Simulation summary

When YScN2 (R-3m) is calculated with DFT (r2SCAN), the ⟨ħω_LO⟩ is 73 meV.

We ran DFT (r2SCAN) on DyAlO3 (dysprosium orthoaluminate) (Pnma, no. 62) (at 600 K) and found that its third-order anharmonic force in classically sampled thermal configurations as a percent of the harmonic force is 17, its four-phonon percentage of the total scattering rate of heat-carrying phonons is 9 and its percentage of lattice thermal conductivity from wave-like tunnelling is 16.

When the (100) surface plane of FeOSe (P21/c, no. 14) (outermost layer Se, subsurface Fe) is calculated with DFT (r2SCAN), the surface energy σ is 0.26 J m-2.

We ran r2SCAN+rVV10 on C12H9Cl2N5OZn2 (C2/c, no. 15) and found that its Vzz at the Zn nucleus is 3.96 ×10²¹ V/m², its ηQ(Zn) is 0.87, its magnitude of the Zn quadrupole coupling constant is 11.7 MHz, its max. NQR freq. (Zn) is 3.16 MHz, its Vzz at the O nucleus is -10.5 ×10²¹ V/m² and its ηQ(O) is 0.85.

When AgF5H (P-1, no. 2) is calculated with hybrid DFT (HSE06), the calculated minimum vertical gap between the valence and conduction bands is 1.80 eV.

We ran DFT (r2SCAN) on the (21-31) surface plane of Ti2N (dititanium nitride) (P-31m, no. 162) and found that its surface energy σ is 2.40 J m-2.

When Cr4MnV5 (P4/mmm, no. 123) is calculated with DFT (r2SCAN), the logarithmic volume derivative of the magnetic moment is 3.76 and the incompressibility K is 124 GPa.

When β′-AuZn is calculated with DFT (r2SCAN), the R(450 nm) is 66 %, the R(550 nm) is 65 %, the R(633 nm) is 69 % and the R(650 nm) is 73 %.

Experimentally, SrBi2Nb2O9 (Cmc21) has a band gap of 3.43 eV (powder, UV-visible absorption edge). When paraelectric strontium bismuth niobium oxide is calculated with hybrid DFT (HSE06), the calculated minimum vertical gap between the valence and conduction bands is 3.46 eV.

We ran PET-OMAD-S (machine-learned potential) on BaTiS3 (barium titanium trisulfide) (C2/m, no. 12) and found that its lowest ω_opt(Γ) (< 0 if imaginary) is -69.92 cm-1.

We ran r2SCAN+rVV10 on CsRbSe2SiTe (C2/m, no. 12) and found that its n-type DOS effective mass is 1.0 m_0, its effective density of states in the conduction band at 300 K is 2.7e+19 per cm³, its energy separation between the two lowest conduction bands is 0.73 eV, its hole effective mass mp* is 1.4 m_0, its mh* (DOS) is 1.4 m_0 and its valence-band effective DOS at 300 K is 4e+19 per cm³.

We ran DFT (r2SCAN) on GdGeNiSi (Cmcm, no. 63) and found that its average Bader charge of Gd is 1.56 e, its average Bader charge of Ni is -0.88 e, its average Bader charge of Ge is -0.78 e and its average Bader charge of Si is 0.10 e.

When La2Rh3CuGa4 (P-4m2) is calculated with DFT (r2SCAN), the D_calc is 8.22 g/cm³.

We ran r2SCAN+U on Fe2NbO24P6V3 (P1, no. 1) and found that its net magnetic moment μ is 0.06 Bohr magnetons per atom.

We ran DFT (r2SCAN) on Ni2Pt3Ge (Cmmm) and found that its intraband plasma frequency is 3.17 eV, its root mean square (RMS) electron velocity on the Fermi surface is 2.84 ×10⁵ m/s, its figure of merit ρ0λ is 15.6 ×10⁻¹⁶ Ω m², its lowest Drude plasma frequency is 2.61 eV, its maximum Drude plasma frequency is 3.44 eV and its ρ0λ along the best axis is 13.2 ×10⁻¹⁶ Ω m².

When RbSe4Tb (P4/nbm, no. 125) is calculated with DFT (r2SCAN), the atomic volume is 28.4 Å³ per atom.

We ran DFT (r2SCAN) on Eu3AlVS7 (P63) and found that its N_5d(EF) of Eu in states/(eV·Eu atom) is 0.066, its N_4f(EF) of Eu in states/(eV·Eu atom) is 2.93, its N_3p(EF) of Al in states/(eV·Al atom) is 0.012, its N_3d(EF) of V in states/(eV·V atom) is 1.19 and its N_3p(EF) of S in states/(eV·S atom) is 0.23.

When Mg2Sb3Sr2 (C2/m, no. 12) is calculated with r2SCAN+rVV10, the ΔE(VB1–VB2) is 0.25 eV.

Measurements on unstrained CuAlSe2 (I-42d) find a band gap of 2.67 eV (direct). When CuAu-ordered CuAlSe2 (P-4m2) (+1.6% uniaxial strain along [110]) is calculated with HSE06+D3, the calculated bandgap energy is 2.09 eV.

We ran r2SCAN+U+rVV10 on MnO4Pd (C2/m, no. 12) (at 300 K) and found that its heat-carrier mean free path (median) is 120 nm, its median heat-carrier speed is 4.4 km s⁻¹ and its median phonon lifetime (heat-carrying modes) is 23 ps.

When MnO6TaW (P42nm, no. 102) is calculated with r2SCAN+U, the average Bader volume per Mn atom is 9.6 Å³, the average Bader volume per Ta atom is 9.1 Å³, the average Bader volume per W atom is 9.8 Å³ and the average Bader volume per O atom is 12.7 Å³.

When BaAg2GeSSe3 (P1) is calculated with hybrid DFT (HSE06), the CBM effective mass is 0.22 m_0.

When the point defect Al_i in amorphous ZrO2 is calculated with hybrid DFT (HSE06) (remark: this method failed its lab check; a learned potential made the glass), the σ of ε(+2/+1) − E_VBM over sites is 0.37 eV and the σ of ε(+3/+1) − E_VBM over sites is 0.19 eV.

When SrCaAuAl (Amm2) is calculated with DFT (r2SCAN), the magnitude of the Ca quadrupole coupling constant is 1.14 MHz, the max. NQR freq. (Ca) is 0.235 MHz, the Vzz at the Al nucleus is 1.57 ×10²¹ V/m², the ηQ(Al) is 0.61, the magnitude of the Al quadrupole coupling constant is 5.55 MHz and the max. NQR freq. (Al) is 1.57 MHz.